Calculated properties

BeCdZn2P8 (C2) by r2SCAN+rVV10 -> cell volume per atom 19 Å³ per atom
CaSc2CSn (P4/mmm) by PET-OMAD-S (machine-learned potential) -> cell volume per atom 20 Å³ per atom
2H-WSe2 (P63/mmc) by r²SCAN -> cell volume per atom 22 Å³ per atom; vs experimental value: volume 20.26 Å³/atom (diffraction)
Bi2Te2Se0.267S0.733 (R-3m), randomly mixed alloy by r2SCAN+rVV10 -> cell volume per atom 32 Å³ per atom
Ag2HgSiS3Te (Cm) by rev-vdW-DF2 -> cell volume per atom 25 Å³ per atom
CsCu2BiCl6 (R-3), uniaxially strained by -3% along [0001] by GGA-PBEsol -> cell volume per atom 32 Å³ per atom
C11H11AgN2O3S (P-1) by r2SCAN+rVV10 -> cell volume per atom 10 Å³ per atom
CsK2Bi (Fm-3m) by TM -> cell volume per atom 41 Å³ per atom
Na3AuSe2 (R-3c) by MACE-MPA-0 (machine-learned potential) -> cell volume per atom 27 Å³ per atom
kesterite-type copper zinc germanium selenide by TPSSh -> cell volume per atom 22 Å³ per atom; vs experimental value: Cu2ZnGeSe4 (I-42m): volume 21.73 Å³/atom (diffraction)
Ta2Nb3V (R-3m) by r²SCAN -> cell volume per atom 18 Å³ per atom
Rb4PtAs2 (R-3m) by GGA-PBEsol -> cell volume per atom 39 Å³ per atom
Ti2Sn (P6_3/mmc), uniaxially strained by -3% along [11-20] by r2SCAN+rVV10 -> cell volume per atom 18 Å³ per atom; vs experimental value: unstrained Ti2Sn (P63/mmc): volume 17.81 Å³/atom (diffraction)
K2GeTe3O12 (R-3m) by r²SCAN -> cell volume per atom 14 Å³ per atom
Sc3Ir2Sn (P4/mmm) by r²SCAN -> cell volume per atom 19 Å³ per atom
Ag4SnBi (F-43m) by r²SCAN -> cell volume per atom 21 Å³ per atom
MgZrAs2Se6 (R3) by r2SCAN+rVV10 -> cell volume per atom 25 Å³ per atom
KNd(SO4)2 (P2_1/c) by r²SCAN -> cell volume per atom 14 Å³ per atom; vs experimental value: volume 13.61 Å³/atom (diffraction)
ZrSnTe4 (P2/m) by r²SCAN -> cell volume per atom 34 Å³ per atom
Rb2In3Re5O20 (C2/c) by r²SCAN -> cell volume per atom 18 Å³ per atom
Zr8NiPtAlGa (P422), superlattice with a 1 + 1 repeat by SevenNet-l3i5 (machine-learned potential) -> cell volume per atom 20 Å³ per atom
Na3Ac2NpTe6 (C2/m) by r2SCAN+rVV10 -> cell volume per atom 35 Å³ per atom
WGa2OF5 (I4mm) by PET-OMat-S (machine-learned potential) -> cell volume per atom 19 Å³ per atom
Ba2DyPaS6 (P2_1/c) by r2SCAN+rVV10 -> cell volume per atom 27 Å³ per atom
Ti2Nb3Zn2 (C2/m) by r²SCAN -> cell volume per atom 17 Å³ per atom
La4RhZn3 (P4/mmm) by r²SCAN -> cell volume per atom 26 Å³ per atom
W8Hg (I4/mmm), +3.6% uniaxial strain along [001] by GFN1-xTB (tight binding) -> cell volume per atom 17 Å³ per atom
C2H8MgN2O4Se2 (P2_1/c), under an applied pressure of 8 GPa by HSE06+D3 -> cell volume per atom 10 Å³ per atom
Sr3MnRuO7 (I4mm) by r2SCAN+U -> cell volume per atom 13 Å³ per atom
Tl3BiNp2S6 (C2/m) by r2SCAN+rVV10 -> cell volume per atom 27 Å³ per atom
SrAg2Y (Fm-3m) by GGA-PBEsol -> cell volume per atom 25 Å³ per atom
Ce4Mn4Si3Ge (I4mm) by HSE -> cell volume per atom 18 Å³ per atom